{"formula": "calcium ferrite-type MgAl2O4", "sg": "Pnma", "xc": "PBEsol, quasi-harmonic to first order, at constant pressure, with the electrons' part, if any", "heat capacity at constant pressure at 300 K by PBEsol [J/(mol K)]": 123.2, "experimental value": "MgAl2O4 (Fd-3m): heat capacity 116 J/(mol K) (300 K)"}
{"formula": "hexagonal ZrRhGe", "sg": "P-62m", "xc": "DFT-r2SCAN", "energy above hull [meV/atom]": 89, "cohesive energy [eV/atom]": 5.92, "states at Fermi level [per eV per atom]": 0.16, "unenhanced Sommerfeld coefficient [mJ/(mol K²)]": 1.11, "density [g/cm³]": 8.71}
{"formula": "Co2Au2Se5", "sg": "P21/m", "xc": "a learned potential, harmonic, at constant volume, without any electrons' part, on a structure that the potential relaxed and DFT didn't", "harmonic heat capacity at 298 K by a learned potential [J/(mol K)]": 207.9}
{"formula": "monoclinic Mg4Al3", "sg": "C2/m", "xc": "DFT-r2SCAN", "energy above hull [meV/atom]": 49, "cohesive energy [eV/atom]": 2.49, "states at Fermi level [per eV per atom]": 0.39, "unenhanced Sommerfeld coefficient [mJ/(mol K²)]": 6.37, "density [g/cm³]": 2.17, "experimental value": "Mg4Al3 (phase not stated): density 2.15 g/cm³"}
{"formula": "Mg3PdIn3", "sg": "P63/mmc", "xc": "DFT-r2SCAN", "energy above hull [meV/atom]": 64, "cohesive energy [eV/atom]": 2.60, "states at Fermi level [per eV per atom]": 0.31, "unenhanced Sommerfeld coefficient [mJ/(mol K²)]": 5.11, "density [g/cm³]": 5.85}
{"formula": "triclinic Cu3(AsO4)2", "sg": "P-1", "xc": "DFT-r2SCAN", "isochoric heat capacity (50 K) [J/(mol K)]": 42, "isochoric heat capacity (100 K) [J/(mol K)]": 105, "isochoric heat capacity (200 K) [J/(mol K)]": 191, "isochoric heat capacity (298 K) [J/(mol K)]": 239, "isochoric heat capacity (600 K) [J/(mol K)]": 295, "isochoric heat capacity (1000 K) [J/(mol K)]": 313}
{"formula": "monoclinic Ca2BiAlO6", "sg": "P2_1/c", "xc": "DFT-r2SCAN", "vibrational entropy (50 K) [J/(mol K)]": 9, "vibrational entropy (100 K) [J/(mol K)]": 40, "vibrational entropy (200 K) [J/(mol K)]": 119, "vibrational entropy (298 K) [J/(mol K)]": 189, "vibrational entropy (600 K) [J/(mol K)]": 341, "vibrational entropy (1000 K) [J/(mol K)]": 463}
{"formula": "Hf5RhSb2", "sg": "I4/mcm", "xc": "DFT-r2SCAN", "energy above hull [meV/atom]": 58, "cohesive energy [eV/atom]": 5.90, "states at Fermi level [per eV per atom]": 0.92, "unenhanced Sommerfeld coefficient [mJ/(mol K²)]": 17.44, "density [g/cm³]": 12.37, "formation energy with spin-orbit coupling [eV/atom]": -0.612}
{"formula": "monoclinic Ta5Fe", "sg": "C2/m", "xc": "PBEsol+DMFT", "electronic heat capacity coefficient γ [mJ/(mol K²)]": 12.558}
{"formula": "hexagonal TiNbGaN", "sg": "P-6m2", "xc": "DFT-r2SCAN", "energy above hull [meV/atom]": 110, "cohesive energy [eV/atom]": 5.76, "states at Fermi level [per eV per atom]": 0.57, "unenhanced Sommerfeld coefficient [mJ/(mol K²)]": 5.40, "density [g/cm³]": 6.93}
{"formula": "monoclinic Sc6Sb3AsSe2", "sg": "C2/m", "xc": "DFT-r2SCAN", "energy above hull [meV/atom]": 25, "cohesive energy [eV/atom]": 4.75, "states at Fermi level [per eV per atom]": 0.36, "unenhanced Sommerfeld coefficient [mJ/(mol K²)]": 10.1, "density [g/cm³]": 5.25, "formation energy with spin-orbit coupling [eV/atom]": -1.436}
{"formula": "cubic ScAg3", "sg": "Pm-3n", "xc": "DFT-r2SCAN", "energy above hull [meV/atom]": 37, "cohesive energy [eV/atom]": 3.35, "states at Fermi level [per eV per atom]": 0.06, "unenhanced Sommerfeld coefficient [mJ/(mol K²)]": 0.60, "density [g/cm³]": 8.42}
{"formula": "cubic Cs2MnI6", "sg": "Fm-3m", "xc": "r²SCAN+U+rVV10", "energy above hull [meV/atom]": 72, "states at Fermi level [per eV per atom]": 0.55, "unenhanced Sommerfeld coefficient [mJ/(mol K²)]": 11.61, "density [g/cm³]": 4.95, "formation energy with spin-orbit coupling [eV/atom]": -1.055}
{"formula": "rhombohedral AlZrMoS5", "sg": "R3m", "xc": "PET-OMat, harmonic, on a structure that the potential relaxed and DFT didn't", "ratio of the lowest phonon gap's upper edge to its lower (1 if there is no gap) by a learned potential": 1, "zero-point energy by a learned potential [meV per atom]": 45.7, "vibrational entropy at 298 K by a learned potential [J/(mol K)]": 201.6}
{"formula": "tetragonal Zr3GeO8", "sg": "I-42m", "xc": "DFT-r2SCAN", "volume at 300 K [Å³/atom]": 11.10, "density at 300 K [g/cm³]": 5.91, "static bulk modulus [GPa]": 216, "bulk modulus at 0 K [GPa]": 211, "bulk modulus at 300 K [GPa]": 208, "heat capacity at constant pressure at 300 K [J/(mol K)]": 223, "experimental value": "volume 10.91 Å³/atom (diffraction)"}
{"formula": "monoclinic MoReS3Se", "sg": "P2/m", "xc": "PBEsol+DMFT", "electronic heat capacity coefficient γ [mJ/(mol K²)]": 7.062}
{"formula": "orthorhombic Y6RhZn5", "sg": "Cmmm", "xc": "DFT-r2SCAN", "energy above hull [meV/atom]": 0.0, "cohesive energy [eV/atom]": 3.61, "states at Fermi level [per eV per atom]": 0.64, "unenhanced Sommerfeld coefficient [mJ/(mol K²)]": 18.0, "density [g/cm³]": 6.04}
{"formula": "tetragonal Ba2AuGa4Ge3", "sg": "P-4m2", "xc": "DFT-r2SCAN", "energy above hull [meV/atom]": 69, "cohesive energy [eV/atom]": 3.52, "states at Fermi level [per eV per atom]": 0.35, "unenhanced Sommerfeld coefficient [mJ/(mol K²)]": 8.4, "density [g/cm³]": 7.02, "formation energy with spin-orbit coupling [eV/atom]": -0.471}
{"formula": "hexagonal Rb2HgCdSb2", "sg": "P-6m2", "xc": "r²SCAN+rVV10", "energy above hull [meV/atom]": 6, "cohesive energy [eV/atom]": 2.03, "states at Fermi level [per eV per atom]": 0.017, "unenhanced Sommerfeld coefficient [mJ/(mol K²)]": 0.24, "density [g/cm³]": 5.56, "formation energy with spin-orbit coupling [eV/atom]": -0.490}
{"formula": "monoclinic YPd2F8", "sg": "C2/m", "xc": "DFT-r2SCAN", "energy above hull [meV/atom]": 111, "cohesive energy [eV/atom]": 4.20, "states at Fermi level [per eV per atom]": 0.11, "unenhanced Sommerfeld coefficient [mJ/(mol K²)]": 2.8, "density [g/cm³]": 4.72}
{"formula": "hexagonal CdS", "sg": "P6_3mc", "xc": "r²SCAN, quasi-harmonic to first order, at constant pressure, with the electrons' part, if any", "heat capacity at constant pressure at 300 K by r2SCAN [J/(mol K)]": 46.4, "experimental value": "CdS (wurtzite, P63mc): heat capacity 48.6 J/(mol K) (single crystal, 298 K)"}
{"formula": "cubic In4Bi3Sb", "sg": "P-43m", "xc": "DFT-PBEsol", "mean linear thermal expansion coefficient at 300 K [10⁻⁶/K]": 4.324, "mean Grüneisen parameter at 300 K": 0.443, "heat capacity at constant pressure at 300 K [J/(mol K)]": 195.36, "entropy at 298.15 K [J/(mol K)]": 395.04}
{"formula": "Rh2In2Sn", "sg": "P-3m1", "xc": "DFT-r2SCAN", "energy above hull [meV/atom]": 10, "cohesive energy [eV/atom]": 4.26, "states at Fermi level [per eV per atom]": 0.41, "unenhanced Sommerfeld coefficient [mJ/(mol K²)]": 4.75, "density [g/cm³]": 9.62, "formation energy with spin-orbit coupling [eV/atom]": -0.475}
{"formula": "Ag9In4 with 6/16 substitution of In atoms by Sb", "xc": "DFT-r2SCAN", "remark": "it fails the test of stability", "volume change on forming from the elements [%]": -5.34, "heat of formation [eV/atom]": 0.0117, "energy above competing phases [eV/atom]": 0.083}
{"formula": "tetragonal Ba7AgBi2O2", "sg": "I4/mmm", "xc": "r²SCAN+rVV10", "energy above hull [meV/atom]": 41, "cohesive energy [eV/atom]": 3.94, "states at Fermi level [per eV per atom]": 0.16, "unenhanced Sommerfeld coefficient [mJ/(mol K²)]": 4.6, "density [g/cm³]": 6.05, "formation energy with spin-orbit coupling [eV/atom]": -1.473}
{"formula": "orthorhombic Ni2SnSb", "sg": "Amm2", "xc": "PBEsol+DMFT", "electronic heat capacity coefficient γ [mJ/(mol K²)]": 5.148}
{"formula": "hexagonal SrCo3Ga2", "sg": "P6/mmm", "xc": "DFT-r2SCAN", "energy above hull [meV/atom]": 235, "cohesive energy [eV/atom]": 3.67, "states at Fermi level [per eV per atom]": 0.61, "unenhanced Sommerfeld coefficient [mJ/(mol K²)]": 8.58, "density [g/cm³]": 6.89}
{"formula": "trigonal TaV2Se4S2", "sg": "P3m1", "xc": "r²SCAN+rVV10", "energy above hull [meV/atom]": 34, "cohesive energy [eV/atom]": 4.87, "states at Fermi level [per eV per atom]": 0.23, "unenhanced Sommerfeld coefficient [mJ/(mol K²)]": 4.86, "density [g/cm³]": 5.88, "formation energy with spin-orbit coupling [eV/atom]": -0.960}
{"formula": "Ca3Sb4", "sg": "Cmcm", "xc": "r²SCAN+rVV10", "energy above hull [meV/atom]": 56, "cohesive energy [eV/atom]": 3.43, "states at Fermi level [per eV per atom]": 0.39, "unenhanced Sommerfeld coefficient [mJ/(mol K²)]": 6.44, "density [g/cm³]": 4.91, "formation energy with spin-orbit coupling [eV/atom]": -0.882}
{"formula": "MnPt5Ge", "sg": "P4/mmm", "xc": "DFT-r2SCAN", "energy above hull [meV/atom]": 0.0, "cohesive energy [eV/atom]": 5.55, "states at Fermi level [per eV per atom]": 0.54, "unenhanced Sommerfeld coefficient [mJ/(mol K²)]": 8.96, "density [g/cm³]": 16.66, "formation energy with spin-orbit coupling [eV/atom]": -0.443}
{"formula": "tetragonal Pt3ZnAl2", "sg": "P4/mmm", "xc": "DFT-r2SCAN", "energy above hull [meV/atom]": 61, "cohesive energy [eV/atom]": 5.18, "states at Fermi level [per eV per atom]": 0.36, "unenhanced Sommerfeld coefficient [mJ/(mol K²)]": 5.10, "density [g/cm³]": 13.63, "formation energy with spin-orbit coupling [eV/atom]": -0.861}
{"formula": "tetragonal Ti2Si", "sg": "I4/mcm", "xc": "PBEsol+DMFT", "electronic heat capacity coefficient γ [mJ/(mol K²)]": 4.077}